We ran rev-vdW-DF2 on Tl2BrF (I-4m2, No. 119) and found that its volume is 29.3 Å³/atom.
When FeTeSe (Pmn2_1, No. 31) is calculated with r2SCAN, the volume is 18.8 Å³/atom.
We ran r2SCAN on rock-salt UN (nonmagnetic calculation) and found that its volume is 14.2 Å³/atom. Experimentally, UN (Fm-3m) has a volume of 14.56 Å³/atom (diffraction).
We ran PBEsol on α-MoB2 (P6/mmm, No. 191) (under an applied pressure of 4 GPa) and found that its volume is 8.5 Å³/atom. When MoB2 (P6/mmm) at ambient pressure is measured, the volume is 8.14 Å³/atom (diffraction).